DFT results

Formula  Space group  System  Method  Remark  Result  experimental value
Li2CdGeS4  Pmn21  at 600 K  r2SCAN meta-GGA  -  phonon thermal conductivity along the a axis 2.8 W/m-K; phonon thermal conductivity along b 1.6 W/m-K; κ_ph ∥ c 2.3 W/m-K  -
C11H8Cl2N2OS  P-1, #2  -  r2SCAN+rVV10  -  stiffness matrix element C44 10.6 GPa; stiffness matrix element C55 7.9 GPa; stiffness matrix element C66 7.1 GPa; stiffness matrix element C14 1.5 GPa; stiffness matrix element C15 0.1 GPa; stiffness matrix element C16 0.0 GPa  -
La3ZnGaSe7  P63, #173  Mg_Ga defect  HSE06 hybrid DFT  further charges may be stable  trap level E_t − E_v (0/−) 0.07 eV; trap depth E_c − E_t (0/−) 2.38 eV  -
Li4GeO4  Cmcm  interstitial Ge  HSE06 hybrid DFT  -  trap level E_t − E_v (2+/0) 3.79 eV; trap depth E_c − E_t (2+/0) 2.41 eV  -
TaN(11-20) [P-62m]/monoclinic Ga2O3(100) stack  -  -  r2SCAN+rVV10  -  shortest interfacial contact distance 1.93 angstrom  -
Mn3TeO6  R-3, #148  -  PBEsol+DMFT at 600 K  -  magnetic-ion PDOS normalized to the total DOS at the poorer DMFT gap edge (0 when the gap is absent or determined by a wide band) 0.00 %  -
Sc3Ni2Hg  P4/mmm, #123  -  HSE12s  -  DOS near E_F (about ±0.2 eV) 0.536 states/eV per atom  -
SrPt2CuSi2  P-3m1, #164  -  r2SCAN meta-GGA  -  avg. Bader charge (Sr) 1.44 e; avg. Bader charge (Pt) -1.74 e; avg. Bader charge (Cu) 0.31 e; avg. Bader charge (Si) 0.87 e  -
tetragonal FeSi2  -  -  HSE06 hybrid DFT  -  DOS near E_F (about ±0.4 eV) 0.273 states/eV per atom  -
MnGaTaO6  P42nm, #102  -  r2SCAN+U  -  electron eff. mass (ab plane) 0.82 m₀; electron mass parallel to the c-axis 1.9 m₀  -
tetragonal SrNbO3  -  -  HSE06 hybrid DFT  -  computed band-gap energy 0.0 eV  -
NaTlSiO4  Pnma  -  r2SCAN meta-GGA  -  Tl 6s orbital occupancy per atom 0.7; occupied Tl 6s band centre relative to the VBM -5.54 eV; Tl 6p orbital occupancy per atom 0.7; occupied Tl 6p band centre relative to the VBM -3.21 eV; Si 3p orbital occupancy per atom 0.9; occupied Si 3p band centre relative to the VBM -3.53 eV  -
ScAu5  P-62m, #189  (10-10) slab, 8.6 Å thick layer  DFT (PBEsol)  -  vacuum work function 4.8 eV  -
RhIr2Sn4  C2/m, #12  -  r2SCAN meta-GGA  -  EFG V_zz (Rh) -3.43 ×10²¹ V/m²; quadrupole asymmetry parameter for rhodium 0.85  -
BaCu2Se2  Pnma  La on Ba's site  r2SCAN with HSE06 band edges  further charges may be stable  N_unpaired (q = +1) 0.00; N_unpaired (q = 0) 1  -
Mg2As2O7·2H2O  P21/c, #14  -  r2SCAN meta-GGA  -  G-modulus 37.6 GPa; E-modulus 93.4 GPa; ν 0.24; ρ 3.30 g/cm³; bulk modulus 58.1 GPa; universal anisotropic index 0.38  MgHAsO4(H2O)0.5 (alloy, monoclinic): density = 3.155 g/cm³ (288 K, synthetic, specific gravity)
CaTiSiO5  C2/c, #15  at a temperature of 300 K  r2SCAN meta-GGA  -  cubic force at classical thermal amplitudes (% of harmonic) 14; 4ph percentage of the scattering rate of heat-carrying modes 14; coherences' conductivity κ_C as a percentage of total lattice thermal conductivity 23  -
CuMg2GaS4  I-42m, #121  -  r2SCAN meta-GGA  -  stiffness matrix element C11 89.3 GPa; stiffness matrix element C12 59.6 GPa; stiffness matrix element C13 59.0 GPa; stiffness matrix element C33 96.1 GPa; stiffness matrix element C44 34.9 GPa; stiffness matrix element C66 42.1 GPa  -
V2Ga5 on AlGaSb2(001)  -  -  r2SCAN with HSE06 band edges  this method failed its lab check  Schottky barrier to the conduction band 0.56 eV; Schottky barrier to the valence band 0.29 eV  -
GaAl3N4  P-43m  at 20 GPa  DD-RSH-CAM  -  computed E_g (direct) 5.582 eV  GaAl3N4 (alloy, P63mc): band gap = 5.2 eV (film, doped, 295 K, photoluminescence)
MgHg3S4  I-42m, #121  -  MACE-MPA-0 (machine-learned potential)  -  C44 25.56 GPa; Poisson's ratio from the Hill-averaged bulk and shear moduli 0.351; aggregate compressional wave velocity V_P 3.451 km/s; v_t (polycrystal) 1.653 km/s; Θ_D (elastic) 186.6 K  -
Ni5ZnGa4  P4/mmm, #123  -  r2SCAN meta-GGA  -  plasma frequency 6.33 eV; root mean square (RMS) electron velocity on the Fermi surface 6.38 ×10⁵ m/s; λ × ρ_0 8.03 ×10⁻¹⁶ Ω m²; minimum unscreened plasma frequency 5.98 eV; largest intraband plasma frequency 6.50 eV; resistivity–mean free path product along the best axis 7.51 ×10⁻¹⁶ Ω m²  -
Mg3Sb  Pm-3m, #221  -  r2SCAN meta-GGA  -  Sb 5s orbital occupancy per atom 1.9; barycentre of the filled part of the Sb 5s band referenced to the Fermi energy -10.24 eV; Sb 5p orbital occupancy per atom 4.7; barycentre of the filled part of the Sb 5p band referenced to the Fermi energy -3.82 eV  -
tetragonal Zn3P2(100)/cubic BP(110) stack  -  -  r2SCAN+rVV10  -  work per unit area to separate the interface into two free surfaces 1.46 J/m2; shortest interfacial contact distance 1.98 angstrom; interface dipole -0.602 eV  -
Nb2O3  C2/c, #15  -  r2SCAN meta-GGA  -  ε″ (interband, 0.5 eV) 12; ε″ (interband, 0.75 eV) 6.6; ε″ (interband, 1 eV) 4.3; ε″ (interband, 1.25 eV) 2.8; ε″ (interband, 1.5 eV) 2.5; ε″ (interband, 2 eV) 7.2  -
LaYGa2Si2  P-3m1, #164  -  BLYP  -  DOS near E_F (about ±0.2 eV) 0.236 states/eV per atom  -
LaPS  Pnma, #62  -  r2SCAN with spin–orbit coupling  The undoped crystal's own electrons and holes change the coefficient by 10 μV/K or more up to 10¹⁹ per cm³ at 600 K and up to 10²⁰ at 900 K, and the second set's often at heavier doping and lower temperature too. Those values, of which some even have their sign reversed, hang on the gap, and on giving electrons and holes the same relaxation time. r2SCAN usually makes a gap too narrow. HSE06 gives these bands a gap of 0.73 eV  S_undoped(300 K) -611 μV K⁻¹; S_undoped(600 K) -328 μV K⁻¹; S_undoped(900 K) -246 μV K⁻¹  -
KLi6TaO6  R-3m, #166  mobile electrons  HSE06 with spin–orbit coupling  -  maximum power factor divided by relaxation time at room temperature 13 ×10¹⁰ W/(m K² s); maximum power factor divided by relaxation time at 600 K 13 ×10¹⁰ W/(m K² s); maximum power factor divided by relaxation time at 900 K 11 ×10¹⁰ W/(m K² s)  -
tetragonal TaO2(100)/hexagonal SrAg5(0001) stack  -  -  r2SCAN+rVV10  -  work per unit area to separate the interface into two free surfaces 0.99 J/m2; shortest interfacial contact distance 2.44 angstrom; contact potential across the interface 0.66 eV  -
Cu2Ag  I4/mmm, #139  -  PET-OMat-S (machine-learned potential)  -  Voigt–Reuss–Hill shear modulus 32.47 GPa; aggregate Young's modulus Y (VRH) 89.26 GPa; C11 157.5 GPa; C12 89.37 GPa; C13 112.1 GPa; C33 125.9 GPa  -
Ba3V2O8  R-3m  holes  HSE06 with spin–orbit coupling  -  maximum power factor divided by relaxation time at room temperature 12 ×10¹⁰ W/(m K² s); maximum power factor divided by relaxation time at 600 K 21 ×10¹⁰ W/(m K² s); maximum power factor divided by relaxation time at 900 K 21 ×10¹⁰ W/(m K² s)  -
Ce3CuSiS7  P63, #173  -  r2SCAN meta-GGA  -  Bader volume averaged over Ce sites 20.0 Å3; Bader volume averaged over Cu sites 13.0 Å3; Bader volume averaged over Si sites 5.4 Å3; Bader volume averaged over S sites 26.6 Å3  -